Simulation summary

CO2 in P42/mnm, #136 by HSE06+D3 → lowest Γ-point phonon frequency excluding acoustic modes (imaginary reported as negative) 88.38 cm^-1
BaLaFeSnO6 in Pc, #7 by DFT-HSE06 (remark: not the ground state) → heat of formation -2.44 eV per atom
ordered Hf0.2Ti0.8Mn in P4/mmm, #123 by DFT-r2SCAN → magnetic moment at the Hf site -0.51 μ_B
K2BaSrI6 in R3 by LAK → calculated E_gap 4.53 eV
IrPd2Sn4 in R-3m, #166 by DFT-r2SCAN → D(E_F) with spin-orbit interaction 0.34 per eV per atom
HfZrCo in Fmmm by DFT-r2SCAN → mean atoms-in-molecules (AIM) charge on Hf 0.84 e, mean atoms-in-molecules (AIM) charge on Zr 0.97 e, mean atoms-in-molecules (AIM) charge on Co -1.82 e
Cd5Zn2Te7 in R3m, #160, Bi substitutional on Te (site 5 of 7), 1/21 substitution by r2SCAN+D3(BJ)-ATM (remark: doubtful: the moment doesn't fit the electron count, so bands are partly filled on this k-mesh) → cell spin magnetic moment 0.556 μ_B, largest local magnetic moment (spin contribution) 0.137 μ_B
CuSn2Sb3 in Cm, #8, biaxially strained by +1% in the (001) plane, cell otherwise fixed by vdW-DF → mean density of states in a window of roughly ±0.4 eV centred on E_F 0.229 states/eV per atom
CsPdNpTe3 in P21/m by r2SCAN+rVV10 → N_4d(E_F) of Pd in states/(eV·Pd atom) 0.43, N_6d(E_F) of Np in states/(eV·Np atom) 0.12, N_5f(E_F) of Np in states/(eV·Np atom) 0.29, N_5s(E_F) of Te in states/(eV·Te atom) 0.006, N_5p(E_F) of Te in states/(eV·Te atom) 0.27
SrTaGe3 in P63/mmc, #194 by DFT-r2SCAN → shear modulus of elasticity 63.6 GPa, elastic modulus (E) 156 GPa, Poisson's ratio (μ) 0.22, D_calc 7.67 g/cc, inverse volume compressibility 94.0 GPa, universal anisotropy 0.01
Y2ZrPt2 in P4/mbm by DFT-r2SCAN → C11 154 GPa, C12 106 GPa, C13 89.5 GPa, C33 132 GPa, C44 38.5 GPa, C66 34.0 GPa
C13H15NO6 in P-1, #2 by r2SCAN+rVV10 → splitting of the top two valence bands 0.00 eV
SrLaOsO6 in P-31c, #163 by DFT-r2SCAN → magnitude of the Os spin magnetic moment with spin-orbit coupling 0.40 μ_B, net spin moment μ_S from a spin-orbit calculation 0.92 μB per formula unit
RhSiSe in P21/c, #14, carriers: holes by HSE06 with spin-orbit coupling where it matters, averaged at 300 K, over all directions → ⟨m_h*⟩ (HSE06) 0.35 m_e
Mn3TiN3 in P4/mmm, #123 by DFT-r2SCAN → largest atomic magnetic moment 3.37 μ_B, saturation magnetisation μ_0M_s 0.46 T, absolute spin polarisation at the Fermi level 14 %, ferromagnetic stabilization energy relative to the lowest competing magnetic order -144 meV per magnetic atom
Zr2TaZn in Pmmm, #47 by DFT-r2SCAN → imaginary part of the interband dielectric function at 0.5 eV 48, imaginary part of the interband dielectric function at 0.75 eV 37, imaginary part of the interband dielectric function at 1 eV 39, imaginary part of the interband dielectric function at 1.25 eV 37, imaginary part of the interband dielectric function at 1.5 eV 30, imaginary part of the interband dielectric function at 2 eV 22
P6/mmm LaZn5(0001) on Fd-3m TiW(111) [bcc (111)] by r2SCAN+rVV10 → work of separation 3.85 J/m^2, closest atomic contact across the interface 2.53 Å, contact potential difference 0.369 eV
V(111) surface in Im-3m, #229, 16.2-Å-thick slab by DFT-r2SCAN → average nearest-neighbour interatomic distance 2.461 Å, slab thickness d between the centres of the outermost atoms 14.79 Å, shortest interatomic distance d_min 2.268 Å
BaWF7 in P21/c by r2SCAN+U → C11 31.8 GPa, C12 19.2 GPa, C13 17.1 GPa, C22 40.9 GPa, C23 17.6 GPa, C33 38.4 GPa
Cd2GeAs4(100) surface in Pnma, #62, top layer As, then Cd2As by DFT-r2SCAN → calculated E_g,surf 0.00 eV
Be2Mg2STe3 in P-4m2, #115 by MACE-MPA-0 (machine-learned potential) → c44 7.95 GPa, Hill-averaged Poisson ratio 0.379, longitudinal sound velocity v_l (polycrystalline) 4.099 km/s, v_t (polycrystal) 1.811 km/s, Debye temperature derived from elastic moduli 206.4 K
non-crystalline Y0.49Hf0.28Ta0.23O1.87 by r2SCAN+rVV10 (remark: a learned potential made the glass) → material density 7.22 g/cc
Al2SnO5 in C2/c, #15 by r2SCAN+rVV10 → heat of formation -2.79 eV per atom
Sc3TaRh12 in P4/mmm, #123 by DFT-r2SCAN → calculated E_gap 0.00 eV
Hg2GeSe4 in P-42m by r2SCAN+rVV10 → calculated E_gap 0.68 eV; vs experiment: Hg2GeSe4 (I-4): band gap = 1.17 eV (powder, UV-vis diffuse reflectance)
Ti6Mo2Zn in C2/m by DFT-r2SCAN → heat of formation -0.10 eV per atom
Ba2MnTaS6 in Fm-3m, #225 by r2SCAN + SOC → tantalum orbital moment m_orb for S ∥ c -0.016 μ_B, m_orb(Mn) for M ∥ a 0.009 μ_B, m_orb(Ta) for M ∥ a 0.000 μ_B
MgRu2Ge in Cmcm, #63 by DFT-r2SCAN → absorption cross section per unit volume of a small sphere in water from 400 to 700 nm 19 μm²/μm³, absorption cross section per unit volume of a small sphere in water from 700 to 1350 nm 4.2 μm²/μm³
an amorphous solid of 5.0% Ga, 20.0% Ge, 75.0% Se by atoms by r2SCAN+rVV10 (remark: a learned potential made the glass; this method failed its lab check; its conductivities tend to be low) → Allen–Feldman thermal conductivity κ_AF at room temperature 0.143 W m⁻¹ K⁻¹, thermal diffusivity α at room temperature 0.111 mm²/s
indium oxyfluoride (101) grown on TaRuSb(110) by r2SCAN+rVV10 → work of separation 2.26 J/m^2, closest atomic contact across the interface 1.90 Å, dipole potential step across the interface 0.70 eV
SrCa2MgAg4 in R-3m, #166 by DFT-r2SCAN → absorption cross section per unit volume of a small sphere in water from 400 to 700 nm 37 μm²/μm³, absorption cross section per unit volume of a small sphere in water from 700 to 1350 nm 4.2 μm²/μm³
Zr2Pd9In in P4/mmm by DFT-r2SCAN → compression modulus 175 GPa